Simulation summary

formula & space group & system & theory & remark & result & experimental value \\
\hline
magnesium bromide & P6$_{3}$mc, #186 & on the lattice of MgCl2 & HSE06+D3(BJ) & - & calculated direct gap E$_{g}$,dir 6.168 eV & unstrained MgBr2 (P-3m1): band gap 8.2 eV \\
ZrS2 & R-3m & Er on Zr's site, in the growth that favours it most & r2SCAN+rVV10 with HSE06 band edges & - & defect formation energy E^f for a mid-gap Fermi level 0.97 eV & - \\
Ta4Co5As5 & I-4 & - & r2SCAN meta-GGA & - & shear elastic modulus 89.7 GPa; elastic modulus (E) 230 GPa; Poisson's coefficient ν 0.28; calculated density 10.4 g/cc; bulk modulus 176 GPa; elastic anisotropy (universal index) 0.02 & - \\
K2LaSmS4 & P2/m & - & r2SCAN+rVV10 & - & NN Sm–S separation 2.82 Å; NN La–S separation 2.89 Å; NN K–S separation 3.18 Å & - \\
Ba$_{2}$CaCuF$_{14}$Mo$_{2}$ & C2/c, #15 & - & r2SCAN+U & - & calculated density 4.81 g/cc & - \\
AgPdSrZn & R3m, #160 & - & r2SCAN meta-GGA & - & bare Drude plasma energy 5.48 eV; minimum principal-axis bare plasma energy ħω_p,min 3.62 eV; energy of the lowest plasmon mode 6.82 eV; plasmonic quality factor −ε$_{1}$/ε$_{2}$ at 633 nm 1.8; solar-weighted absorptance of an optically thick sample 30 % & - \\
Pd16S7 & I-43m & - & r2SCAN meta-GGA & - & one-dimensional rms displacement of Pd atoms at 298 K 0.092 Å; one-dimensional rms displacement of S atoms at 298 K 0.093 Å & - \\
CoGa$_{5}$Sc$_{3}$ & P-62m, #189 & - & r2SCAN meta-GGA & - & B$_{0}$ 104 GPa & - \\
PtSi$_{3}$Sr$_{2}$ & Fmmm, #69 & - & r2SCAN meta-GGA & - & resistivity × MFP, worst axis 64.5 ×10⁻¹⁶ Ω m² & - \\
Ba2CoBr6 & P21/c & - & HSE06 hybrid DFT & - & magnitude of the largest Co magnetic moment within atomic spheres 2.68 μB & - \\
zinc perrhenate & P-3m1, #164 & - & r2SCAN+rVV10 & - & formation energy from the elements -1.74 eV atom⁻¹ & - \\
AlAu$_{5}$Sn & C2/c, #15 & - & r2SCAN meta-GGA & - & resistivity × MFP, worst axis 17.6 ×10⁻¹⁶ Ω m² & - \\
LaNaO$_{6}$SbSc & Pc, #7 & - & r2SCAN meta-GGA & - & number of 5s electrons per antimony atom in filled states 0.7; centre of gravity of the occupied Sb 5s states with respect to the top of the valence band -7.29 eV; number of 5p electrons per antimony atom in filled states 1.0; centre of gravity of the occupied Sb 5p states with respect to the top of the valence band -4.12 eV; number of 2p electrons per oxygen atom in filled states 5.0; centre of gravity of the occupied O 2p states with respect to the top of the valence band -1.68 eV & - \\
Cu$_{2}$MgRh & P4/mmm, #123 & - & r2SCAN meta-GGA & - & ε′(633 nm) -2.9; imaginary part of the relative permittivity at 633 nm 20 & - \\
HfNb3O6 & R-3 & (21-34) surface, ending in HfNb3O6 over HfNb3O6 & r2SCAN meta-GGA & - & surface formation energy 1.53 J/m2 & - \\
AgInSe$_{3}$Zn & Cm, #8 & Zn vacancy (V$_\text{Zn}$) & r2SCAN+rVV10 with HSE06 band edges & further charges may be stable & E(2-/-) - E$_{VBM}$ 0.52 eV; E$_{CBM}$ - E(2-/-) 0.43 eV & - \\
magnesium sesquicarbide & C2/m, #12 & mobile holes (h⁺) & r2SCAN with spin–orbit coupling & - & peak relaxation-time-normalized power factor at 300 K 17 ×10¹⁰ W/(m K² s); peak relaxation-time-normalized power factor at 600 K 51 ×10¹⁰ W/(m K² s); peak relaxation-time-normalized power factor at 900 K 84 ×10¹⁰ W/(m K² s) & - \\
CaGe$_{2}$Ru$_{2}$ & Fddd, #70 & - & r2SCAN meta-GGA & - & volume per atom 19.5 Å3/atom & - \\
ReB2-type ruthenium diboride & - & - & r2SCAN meta-GGA & - & formation energy from the elements -0.30 eV atom⁻¹ & - \\
KMg$_{4}$O$_{12}$P$_{3}$ & P-1, #2 & - & r2SCAN meta-GGA & - & magnetic moment per atom 0.00 μB per atom & - \\
a-SiN$_{0.316}$ (density 2.615 g/cm³) & - & - & r2SCAN+rVV10 & a learned potential made the glass; this method failed its lab check; its conductivities tend to be low & harmonic Allen-Feldman heat conductivity at 300 K 0.821 W/mK; thermal diffusivity a (T = 300 K) 0.440 mm²/s & - \\
beta-HfMo2O8 & C2/c & +3% uniaxial strain along [100] & PET-OMat-S (machine-learned potential) & without LO-TO splitting & top zone-centre optical mode 942 cm⁻¹ & - \\
Pd2Pt3Al3 & Immm & - & r2SCAN meta-GGA & - & ε$_{2}$ at 3 eV excluding the intraband (Drude) term 9.2; ε$_{2}$ at 5 eV excluding the intraband (Drude) term 6.4 & - \\
Ba3MnSb2O9 & C2/c & at 300 K & r2SCAN+U & - & lattice thermal conductivity κ$_{L}$ in the a direction 1.7 W/mK; κ$_{ph}$ ∥ b 1.7 W/mK; lattice thermal conductivity along the c axis 1.8 W/mK & - \\
tin disulfide & Fd-3m, #227 & Sn-site Co (Co$_\text{Sn}$), in the growth that favours it most & r2SCAN with HSE06 band edges & further charges may be stable & formation energy E$_{f}$ of the defect with charge +3 for a Fermi level at the top of the valence band 0.51 eV; formation energy E$_{f}$ of the defect with charge +2 for a Fermi level at the top of the valence band 0.36 eV; formation energy E$_{f}$ of the defect with charge +1 for a Fermi level at the top of the valence band 0.76 eV; formation energy E$_{f}$ of the defect with charge 0 for a Fermi level at the top of the valence band 1.16 eV; formation energy E$_{f}$ of the defect with charge -1 for a Fermi level at the top of the valence band 2.02 eV & - \\
film of hexagonal Ti$_{3}$AlC$_{2}$ (0001) on trigonal HfTe$_{2}$ (0001) & - & - & r2SCAN+rVV10 & - & W$_{sep}$ 1.84 J/m2; minimum atom–atom distance between film and substrate 2.70 Å; contact potential across the interface 0.0107 eV & - \\
AgCl$_{6}$KMg$_{2}$ & C2/c, #15 & - & r2SCAN+rVV10 & - & average net Bader charge per K atom 0.86 e; average net Bader charge per Ag atom 0.60 e; average net Bader charge per Mg atom 1.72 e; average net Bader charge per Cl atom -0.82 e & - \\
FeIrO$_{4}$ & Cmmm, #65 & - & r2SCAN meta-GGA & - & formation energy from the elements -1.19 eV atom⁻¹ & - \\
film of trigonal SrMg$_{2}$Bi$_{2}$ (0001) on hexagonal MoSe$_{2}$ (0001) & - & - & r2SCAN+rVV10 & - & W$_{sep}$ 0.39 J/m2; minimum atom–atom distance between film and substrate 2.90 Å & - \\
β-tungsten monoboride & - & - & HSE06 hybrid DFT & - & volume per atom 10.3 Å3/atom & WB (I41/amd): volume 10.27 Å³/atom (diffraction) \\
manganese gallium selenide & I-42m, #121 & at 600 K & r2SCAN meta-GGA & - & κ$_{L}$ 4.1 W/mK; isotopically pure lattice thermal conductivity 4.2 W/mK; polycrystalline lattice thermal conductivity (100 nm grain size) 2.7 W/mK; lattice thermal diffusivity 2.5 mm²/s; volumetric specific heat at constant volume 1.64 MJ/(m³ K); heat-capacity-weighted mean anharmonic linewidth relative to frequency (%) 2.0 & - \\
Rh2NiGa & Fm-3m & - & r2SCAN meta-GGA & - & bare Drude plasma energy 4.63 eV; energy of the lowest plasmon mode 17.16 eV; plasmonic quality factor −ε$_{1}$/ε$_{2}$ at 633 nm 0.13; solar-weighted absorptance of an optically thick sample 39 %; VLT (10 nm film) 17 %; average interband contribution to Im(ε) in the 800–2500 nm range 27 & - \\